InBi [F-43m] by r2SCAN+rVV10 => electrons per atom (filled shells, In 5s) 1.2, band centre from the Fermi level (filled shells, In 5s) -5.61 eV, electrons per atom (filled shells, In 5p) 1.8, electrons per atom (filled shells, Bi 6s) 1.6, band centre from the Fermi level (filled shells, Bi 6s) -11.01 eV, electrons per atom (filled shells, Bi 6p) 3.4
Ta<sub>3</sub>C<sub>2</sub>S [P6<sub>3</sub>/mmc] by DFT-r2SCAN => density of states within about 0.4 eV of the Fermi level 0.323 states/eV per atom
SnInHf [Cmcm] by SevenNet-0 (machine-learned potential) => formation energy -0.2 eV per atom
Pd<sub>2</sub>CdNa<sub>2</sub>O<sub>6</sub> [C2/m] by DFT-r2SCAN => nearest neighbours (Pd–O) 2.02 Å, nearest neighbours (Cd–O) 2.22 Å, nearest neighbours (Na–O) 2.33 Å
trinickel tellurate [R3] by DFT-r2SCAN => calculated band gap 1.7 eV; vs experimental value: optical gap 2.6 eV (roughly, the onset of strong interband transitions, at 4.2 and 300 K, from optical transmittance, on a single crystal)
Ga<sub>2</sub>TlRbCl<sub>8</sub> [R-3] by r2SCAN+rVV10 => mean Bader basin volume (Rb) 30.4 Å³, mean Bader basin volume (Tl) 32.3 Å³, mean Bader basin volume (Ga) 10.8 Å³, mean Bader basin volume (Cl) 33.0 Å³
Ba<sub>6</sub>SrZrB<sub>6</sub>O<sub>18</sub> [R-3], electrons by HSE06 with spin–orbit coupling (remark: The electrons are so heavy that they may hop rather than move in bands, which the calculation assumes) => highest power factor over relaxation time (300 K) 2.8 ×10¹⁰ W/(m K² s), highest power factor over relaxation time (600 K) 2.5 ×10¹⁰ W/(m K² s), highest power factor over relaxation time (900 K) 2.0 ×10¹⁰ W/(m K² s)
SnZrS<sub>3</sub> [Pnma], F replacing S, site 4c at 0.17 0.25 0.49 by r2SCAN+rVV10 with HSE06 band edges => transition level above valence band (+1/0) 1.50 eV, transition level below conduction band (+1/0) 0.02 eV
silicon(IV) selenide [I-42d], Si on the Se site by r2SCAN+rVV10 with HSE06 band edges => transition level above valence band (+2/+1) 0.42 eV, transition level below conduction band (+2/+1) 2.85 eV, transition level above valence band (+1/0) 0.85 eV, transition level below conduction band (+1/0) 2.42 eV, transition level above valence band (0/-1) 1.77 eV, transition level below conduction band (0/-1) 1.51 eV
Ba2Au6ZnGa [R-3m] by DFT-r2SCAN => colour CIELAB (L*) 80, colour CIELAB (a*) -2, colour CIELAB (b*) -1, colour CIELAB (C*) 2
Al<sub>6</sub>Ga<sub>5</sub>La<sub>3</sub> [Pmmn] by DFT-r2SCAN => electrons per atom (filled shells, La 5d) 2.3, band centre from the Fermi level (filled shells, La 5d) -2.38 eV, electrons per atom (filled shells, La 4f) 0.2, band centre from the Fermi level (filled shells, La 4f) -1.55 eV, electrons per atom (filled shells, Ga 4s) 1.1, band centre from the Fermi level (filled shells, Ga 4s) -6.68 eV
Sc<sub>2</sub>GeS [R-3m] by DFT-r2SCAN => interband ε2 (0.5 eV) 19, interband ε2 (0.75 eV) 14, interband ε2 (1 eV) 15, interband ε2 (1.25 eV) 16, interband ε2 (1.5 eV) 16, interband ε2 (2 eV) 14